At the GGA-PBEsol level, Y$_{2}$BiAs in No. 123 shows a bulk modulus of 69 GPa.

According to phonons alone in PBEsol, at 300 K, Pd$_{2}$B in No. 58 has a mean free path of electrons at 300 K of 11.7 nm.

At the r2SCAN meta-GGA level, L21 Ru$_{2}$TiAl shows a density of 8.30 g/cm³, a cohesive energy of 6.05 eV/atom and a states at Fermi level of 0.88 per eV per atom.

According to PBEsol, harmonic, YAl$_{2}$C$_{2}$ in No. 164 (element: Y) has a root-mean-square displacement of Y along one axis at 298 K by PBEsol of 0.059 Å.

According to GGA-PBE, Cs2GeO3 in Cmc21 has a volume of 23.5 Å³ per atom. Experimentally, Cs2GeO3 (P21/c) has a volume of 22.51 Å³/atom (diffraction).

At the r2SCAN meta-GGA level, Li$_{3}$Nb$_{6}$O$_{11}$ in No. 164 shows a density of 5.38 g/cm³, a cohesive energy of 6.24 eV/atom and a states at Fermi level of 0.037 per eV per atom.

At the HSE06 hybrid DFT level, BaInS2Br in C2221 shows a theoretical least direct gap of 3.30 eV.

According to PET-OMat-S (machine-learned potential), TiTa$_{2}$C$_{3}$ in No. 139 has an energy of formation of -0.77 eV per atom.